DFT-r2SCAN predicts that rhombohedral BaTa₂O₃(PO₄)₂ in R32, no. 155 has a formation energy per atom of -2.96 eV/atom. r2SCAN+rVV10 gives triclinic C₁₄H₁₆N₄S₂Si in P-1, no. 2 a formation energy per atom of -0.06 eV/atom. DFT-r2SCAN predicts that YNiCuSn2 in I-4m2 has a formation energy per atom of -0.39 eV/atom. DFT-r2SCAN predicts that orthorhombic LiB₅C₂₇N₄ in Pmm2, no. 25 has a formation energy per atom of -0.29 eV/atom. r2SCAN+rVV10 predicts that rhombohedral PdBr in R-3m, no. 166 has a formation energy per atom of -0.27 eV/atom. r2SCAN+rVV10 predicts that monoclinic MgBe₃Se₃S in Pm, no. 6 has a formation energy per atom of -1.09 eV/atom. AM05 predicts that Lu2InGe in Amm2 has a formation energy per atom of -0.59 eV/atom. DFT (LDA) gives NaSrP in P-62m a formation energy per atom of -0.87 eV/atom. AM05 gives orthorhombic VRh in Pmma, no. 51 (remark: doubtful: it includes the strain energy of another functional's geometry) a formation energy per atom of -0.34 eV/atom. When PbTiO3 (P4mm) is measured, the formation enthalpy is -1195 kJ/mol (298 K). r2SCAN+rVV10 predicts that pre-perovskite PbTiO3 in I4/m has a formation energy per atom of -2.58 eV/atom. HSE06+D3 gives orthorhombic La₄Ni₃O₁₀ in Cmce, no. 64 a formation energy per atom of -2.68 eV/atom. DFT-r2SCAN gives monoclinic LaRhGe in P2₁/c, no. 14 a formation energy per atom of -0.98 eV/atom. DFT-r2SCAN predicts that monoclinic SrLaMgSbO₆ in Pc, no. 7 has a formation energy per atom of -2.86 eV/atom. DFT-r2SCAN gives rhombohedral Zr₆RuIn in R-3, no. 148 a formation energy per atom of -0.25 eV/atom. DFT-r2SCAN predicts that monoclinic Cu₃InTiS₄ in P2₁/m, no. 11 has a formation energy per atom of -0.69 eV/atom. rVV10 predicts that orthorhombic CsRbZnH₄ in Cmcm, no. 63 (remark: doubtful: it includes the strain energy of another functional's geometry) has a formation energy per atom of -0.17 eV/atom. PET-OMat-S (machine-learned potential) gives trigonal SnTiPtSe₆ in P-31m, no. 162 (remark: doubtful: it includes the strain energy of another functional's geometry) a formation energy per atom of -0.59 eV/atom. r2SCAN+U gives Li3FeSiO5 in Pna21 a formation energy per atom of -2.46 eV/atom. DFT-r2SCAN predicts that TaRh6In5 in Cmmm has a formation energy per atom of -0.53 eV/atom. DFT-r2SCAN gives tetragonal Mn₂FePd₅ in I4/mmm, no. 139 a formation energy per atom of -0.31 eV/atom. DFT (LDA) gives RhPt4Al5 in P4/mmm (remark: doubtful: it includes the strain energy of another functional's geometry) a formation energy per atom of -0.95 eV/atom. DFT-r2SCAN gives HfNiPdAl in P-3m1 a formation energy per atom of -0.74 eV/atom. DFT-r2SCAN gives orthorhombic Zr₆CoZn₅ in Immm, no. 71 a formation energy per atom of -0.31 eV/atom. DFT-r2SCAN predicts that monoclinic Cs₂KNaH₄ in P2/m, no. 10 has a formation energy per atom of -0.21 eV/atom. DFT-PBEsol predicts that cubic Ti₃Sn in Pm-3m, no. 221 has a formation energy per atom of -0.32 eV/atom. In experiments on ZrO2 (monoclinic, P21/c), the formation enthalpy is -1100 kJ/mol (298 K). DFT-PBEsol predicts that cubic ZrO2 in Fm-3m has a formation energy per atom of -3.47 eV/atom. r2SCAN+U predicts that orthorhombic Sr₃Ni₂O₅ in Immm, no. 71 has a formation energy per atom of -2.23 eV/atom. PET-OMAD-S (machine-learned potential) predicts that TaNbN2 in P-62m has a formation energy per atom of -1.36 eV/atom. In experiments on Na4FeO3 (Cc), the formation enthalpy is -1206 kJ/mol, or -1.562 eV/atom (298 K, acid solution calorimetry). r2SCAN+U gives Na4FeO3 in P21/c a formation energy per atom of -1.52 eV/atom. r2SCAN+rVV10 gives Cs3K3CdCl8 in R-3m a formation energy per atom of -2.11 eV/atom. DFT-r2SCAN predicts that Zn3Ga6Sn in Cmc21 has a formation energy per atom of 0.11 eV/atom. Measurements on RbF (Fm-3m) find a formation enthalpy of -132.8 kcal/mol (298 K). DFT-r2SCAN gives rock salt RbF a formation energy per atom of -2.87 eV/atom.